Experimental results

[experimental] BaTi2As2O (P4/mmm, 6 atoms per cell, powder): cell volume V = 119 Å³
[experimental] SnS2 (18R, R-3m, hexagonal axes, 27 atoms per cell): cell volume V = 611.8 Å³